| Formula | Space group | System | Functional | Remark | Result | lab value |
|---|---|---|---|---|---|---|
| Ba2CaCuMo2F14 | C2/c | - | r²SCAN+U | - | average Bader charge of Ba 1.77 e; average Bader charge of Ca 1.70 e; average Bader charge of Cu 1.39 e; average Bader charge of Mo 2.16 e; average Bader charge of F -0.78 e | - |
| Y4PtZn3 | P4/mmm, #123 | - | DFT (r2SCAN) | - | Y 4d contribution to N(EF) in states per eV per Y atom 0.98; Pt 5d contribution to N(EF) in states per eV per Pt atom 0.16; Zn 3d contribution to N(EF) in states per eV per Zn atom 0.018 | - |
| ZrOs on SiGe(110) | - | - | r²SCAN with HSE06 band edges | this method failed its lab check | Schottky barrier to the conduction band 0.35 eV; Schottky barrier to the valence band 0.69 eV | - |
| V3S | P42/nbc | - | DFT (r2SCAN) | - | volume 12.4 Å3/atom | V3S (I-42m): volume = 12.86 Å³/atom (diffraction) |
| Ba4In2Am2O11 | Amm2, #38 | - | DFT (r2SCAN) | - | ⟨V_Bader⟩(Ba) 24.3 Å3; ⟨V_Bader⟩(In) 14.2 Å3; ⟨V_Bader⟩(Am) 15.3 Å3; ⟨V_Bader⟩(O) 14.8 Å3 | - |
| La2RhZnIn | P21/m | - | DFT (r2SCAN) | - | lightness (L*) 78; a* 0.00; CIELAB yellow-blue coordinate b* 2; chroma in the CIE L*a*b* colour space 2 | - |
| C6H6Br3N | P21/m | - | r²SCAN+rVV10 shifted to the HSE06 gap | - | static refractive index n(0) 1.83; high-frequency dielectric constant 3.36; refractive index at 589 nm 1.88; long-wavelength Δn 0.407; Δn at 589 nm 0.459; Abbe number 24 | - |
| CrB-type NdPt | - | - | DFT (r2SCAN) | - | Tc (μ* = 0.10, no 4f moments) 0.16 K; Tc (μ* = 0.16, no 4f moments) 0.00 K | - |
| BaSrCa2P2O | I4mm, #107 | - | DFT-PBEsol | - | E_f -1.73 eV atom⁻¹ | - |
| defect chalcopyrite ZnGa2Te4 | I-4, #82 | Te antisite on the Zn site | r²SCAN+rVV10 with HSE06 band edges | - | unpaired electron count at charge +2 0.00; unpaired electron count at charge +1 1; unpaired electron count at charge 0 0.00; unpaired electron count at charge -1 1; unpaired electron count at charge -2 0.00 | - |
| KLaS2 | R-3m | -1.5% uniaxial strain along [1-100] | revTPSS | - | calculated electronic band gap 2.66 eV | KLaS2 (R-3m): optical gap = 3.82 eV (at room temperature, from the photoluminescence excitation spectrum, on a lightly Eu-doped single crystal) |
| Fr2KCrH6 | Fm-3m | - | DFT (r2SCAN) | - | energy above hull (E_hull) 0.0 meV atom⁻¹; density 4.87 g/cm3; E_form (SOC) -0.268 eV atom⁻¹ | - |